Crystal  Space group  Method  Volume [Å³ per atom]  observed
tetragonal Y4NiIn3  P4/mmm  r²SCAN  24.6  -
low-temperature libethenite (Cu2(PO4)(OH))  -  r²SCAN  11.0  volume = 10.99 Å³/atom (120 K, diffraction)
LiCeI3  P21/m  r2SCAN+U  38.6  -
monoclinic AcGaHfO5  C2/c  r²SCAN  14.4  -